At the r2SCAN+rVV10 level, K3MnS4 (P-6) shows a density of 2.18 g/cm³, an energy above competing phases of 80 meV/atom and a cohesive energy of 3.40 eV/atom.
At the r2SCAN+U+rVV10 level, trigonal Br6CrMnNa (P312) shows a largest atomic moment of 4.56 μB, a magnetisation of 0.40 T and a lead of parallel spins over the best other order of 12 meV per magnetic atom.
According to r2SCAN, orthorhombic Ga3Pb3Yb2 (Pmmm) has a density of 10.24 g/cm³, an energy above competing phases of 127 meV/atom, a cohesive energy of 2.98 eV/atom and a states at Fermi level of 0.49 per eV per atom.
At the PBEsol level, orthorhombic Ca2CdSr (Cmcm) (wavelength: 532, thickness: 10) shows a least plasma energy over polarisations of 2.31 eV, a ratio of the second-greatest to the greatest of the three principal plasma energies of 0.76, a reflectance at 532 nm of 67 %, a plasmonic quality −ε1/ε2 at 532 nm of 1.48, a lightness L* of 86 and a redness a* of -1.
At the r2SCAN level, NiTcO3 (R-3) (remark: the magnetic order is undecided) shows a largest atomic moment of 1.55 μB, a magnetisation of 0.00 T and a lead of parallel spins over the best other order of -217 meV per magnetic atom.
At the revPBE level, tetragonal GaInN2 (P-4m2) shows a calculated band gap of 0.19 eV. Experiment gives In0.5Ga0.5N (alloy, wurtzite, P63mc) a band gap of 1.75 eV (film, 295 K, optical absorption).
At the r2SCAN level, orthorhombic NiPRe (Pnma) shows a bulk modulus of 265 GPa.
According to PET-OMat-S (machine-learned potential), tetragonal ClNPb2 (P-4m2) has a volume of 27.3 Å³ per atom.
According to r2SCAN+rVV10, CsHgBrCl2 (P4/mmm) has a density of 5.18 g/cm³, an energy above competing phases of 16 meV/atom, a cohesive energy of 2.51 eV/atom and a states at Fermi level of 0.07 per eV per atom.
According to HSE06, orthorhombic GaHO2 (P2_12_12_1) has a calculated least direct gap of 5.35 eV. Measurements on GaHO2 (α, orthorhombic, Pnma) find an optical gap of 5.27 eV (direct allowed, sol-gel film on quartz annealed at 300 C, UV-VIS absorption).
According to HSE06, monoclinic Cu4Na2S3 (C2/m) has a calculated least direct gap of 0.78 eV.
According to PBEsol, vacancy-ordered double perovskite Br6PdRb2 has a lowest optical phonon at the zone centre (negative if imaginary) of 24.20 cm⁻¹.
According to r2SCAN, Ge co-doped with Ga (10^20.44 cm⁻³) and Sn (10^20 cm⁻³) and grown at 900 °C has a log10 of the holes per cm³ of 20.44 and an acceptor level of 0.00847 eV.
According to PBEsol, rhombohedral CS3Sc4 (R-3m) has a phonon-limited resistivity at 300 K along the best direction of 27.79 μΩ cm, a ratio of the highest to the lowest resistivity by direction of 1.23, a phonon-limited resistivity at 77 K by Ziman's formula of 3.15 μΩ cm, a rise of the phonon-limited resistivity with temperature at 300 K of 0.396 % per K, a Drude lifetime of the electrons at 300 K of 10.3 fs and a plasma energy in PBEsol of 4.01 eV.
At the optB88-vdW level, Ir shows a volume of 14.6 Å³ per atom. As measured, it has a volume of 14.15 Å³/atom (diffraction).
At the PBEsol level, monoclinic Al2BrLiSe3 (Cm) shows a density of 3.55 g/cm³.
At the r2SCAN level, LiBS2 (I-42d) shows an energy of formation of -0.92 eV per atom.
At the r2SCAN level, orthorhombic FeP2 (Pnnm) (lattice fixed to that of RuP2) shows a mean electron mass of 1.79 electron masses.
At the PBEsol level, tetragonal SSc4Se4 (I4/m) (wavelength: 633, thickness: 200) shows a least plasma energy over polarisations of 3.64 eV, a ratio of the second-greatest to the greatest of the three principal plasma energies of 0.85, a width of the clear window above the lowest plasmon of 0.00 eV, a reflectance at 633 nm of 24 %, a plasmonic quality −ε1/ε2 at 633 nm of 0.00 and a lightness L* of 58.
According to PBEsol, cubic Ga2LiPt (Fm-3m) (remark: without LO-TO splitting) has a top optical phonon of 351 cm⁻¹.
According to r2SCAN+D3, rhombohedral H3NO4 (R3) has a volume of 9.0 Å³ per atom. Experiment gives H3NO4 (Pna21) a volume of 9.20 Å³/atom (diffraction).
According to r2SCAN, tetragonal O6PbTh2Y2 (I4/mmm) has a least plasma energy over polarisations of 0.02 eV and a share of sunlight that a flat surface absorbs of 57 %.
At the r2SCAN level, rhombohedral Ir3Pt (R-3m) shows a density of 22.13 g/cm³, an energy above competing phases of 35 meV/atom, a cohesive energy of 6.73 eV/atom and a states at Fermi level of 1.04 per eV per atom.
According to r2SCAN, cubic Ir2Li5Sn (Pn-3m) has a density of 7.74 g/cm³, a cohesive energy of 3.39 eV/atom and a states at Fermi level of 0.25 per eV per atom.
At the PBE level, triclinic B2Co2O5 (P-1) shows a volume of 9.9 Å³ per atom. Experimentally, it has a volume of 9.73 Å³/atom (diffraction).
According to HSE06@PBE, Ba2NH (R-3m) has a calculated smallest direct gap of 2.341 eV.
At the PET-MAD-S 1.6 (machine-learned potential) level, zinc-blende BiGa (-2% isotropic strain within the (110) plane) shows an energy relative to the unstrained cell of 7.316 meV/atom and a mean in-plane stress, positive in tension of -1.921 GPa.
According to PBEsol, cubic AuNa2Sn (F-43m) has a volume of 21.0 Å³ per atom.
At the PBEsol level, zinc-blende HgSe (F-43m) (at p = 0.5 GPa) shows a lattice constant a of 6.112 Å, a density of 8.135 g/cm³, a mean distance to the nearest neighbour of 2.646 Å, a shortest distance from Hg to its first shell of neighbours of 2.646 Å, a longest distance from Hg to its first shell of neighbours of 2.646 Å and a change in volume of -0.938 %. When HgSe (F-43m) at ambient pressure is measured, a = 6.08 Å. When HgSe (zincblende, F-43m) at ambient pressure is measured, the density is 8.24 g/cm³.
At the r2SCAN level, rock-salt SZn shows a volume of 16.2 Å³ per atom. Experimentally, SZn (4-layer polytype, P63mc) has a volume of 19.81 Å³/atom (diffraction).
At the rev-vdW-DF2 level, orthorhombic AgBiCl2S (Cmcm) shows a lattice constant a of 4.012 Å, a lattice constant b of 13.69 Å, a lattice constant c of 8.713 Å, a density of 5.826 g/cm³ and a mean distance to the nearest neighbour of 2.654 Å. Experimentally, it has a = 3.971, b = 13.712, c = 8.824 Å (diffraction, on the paper's own axes).
At the r2SCAN+D4 level, NOClF2 (P21/m) shows a density of 2.13 g/cm³ and an energy above competing phases of 5 meV/atom.